Electron affinity
- fluorine: 3.40 eV
- neon: no stable anion
- sodium: 0.55 eV
- magnesium: no stable anion
- aluminum: 0.43 eV
- silicon: 1.39 eV
- phosphorus: 0.75 eV
- sulfur: 2.08 eV
- chlorine: 3.61 eV
- argon: no stable anion